1. hexagonal-diamond Ge (space group P6$_3$/mmc, #194), electrons: r²SCAN+SOC (remark: The undoped crystal's own electrons and holes change the coefficient by 10 μV/K or more up to 10¹⁸ per cm³ at 300 K, up to 10¹⁹ at 600 K and up to 10¹⁹ at 900 K, and the second set's often at heavier doping and lower temperature too. Those values hang on the gap, and on giving electrons and holes the same relaxation time. r2SCAN can close a real gap. HSE06 gives these bands a gap of 0.29 eV) (PF/τ)_max (300 K, abs(S) ≥ 100 μV/K) 2.6 ×10¹⁰ W/(m K² s)
2. zinc-blende GaN (space group F-43m): HSEsol calculated E$_{gap}$ 3.12 eV; vs experiment: band gap = 3.3 eV (zincblende, 0 K)
3. ZrTiSn$_2$S$_2$Se$_6$ (space group Cm, #8): optB88-vdW (remark: doubtful: the gap is so narrow that the bands may be inverted) reciprocal of the direction-averaged inverse hole effective mass 0.723 m0
4. ZrAuSn2 (space group P4/mmm): DFT (r2SCAN) avg. Bader charge (Zr) 1.37 e, avg. Bader charge (Au) -0.99 e, avg. Bader charge (Sn) -0.19 e
5. Be$_4$Si$_2$O$_7$(OH)$_2$ (space group Cmc2$_1$, #36): revPBE compression modulus 77 GPa; vs experiment: bulk modulus = 72 GPa (bertrandite, high-pressure X-ray diffraction)
6. Tl$_2$AgPbBr$_6$ (space group P2$_1$/c, #14): r²SCAN+rVV10 volume per atom 31.5 Å^3/atom
7. LaCu$_4$Al$_2$ (space group I4/mmm, #139): DFT (r2SCAN) average atomic basin volume of lanthanum from Bader analysis 19.7 Å³, average atomic basin volume of copper from Bader analysis 16.5 Å³, average atomic basin volume of aluminum from Bader analysis 12.1 Å³
8. Na2Ca3PuS6 (space group C2/m): DFT (r2SCAN) V$_{zz}$(Na) 0.10 ×10²¹ V/m², EFG asymmetry (Na) 0.08, size of the Na NMR quadrupolar coupling C$_Q$ 0.251 MHz, highest NQR transition frequency for Na 0.126 MHz
9. MoIr (space group P4/mmm, #123), without spin polarization: DFT (r2SCAN) density 16.22 g/cm^3, atomisation energy per atom 6.69 eV atom⁻¹, N(E$_F$) 0.45 per eV per atom
10. GdOCl (space group P4/nmm, #129): DFT (r2SCAN) band gap pressure coefficient 2.2 meV/GPa, calculated volumetric deformation potential of the energy gap -0.17 eV, calculated volume deformation potential of the minimum direct band gap -0.17 eV, logarithmic derivative of the magnetic moment with respect to volume 0.00, bulk modulus (K) 76.5 GPa
11. LaPtNiAl (space group R3m, #160), neutral Ni on the Pt site, 32-atom supercell: hybrid DFT (HSE06) electronic DOS in a window of about ±0.4 eV centered on the Fermi energy 0.475 states/eV per atom
12. FeRhSi2 (space group P4/mmm): hybrid DFT (HSE06) compression modulus 204 GPa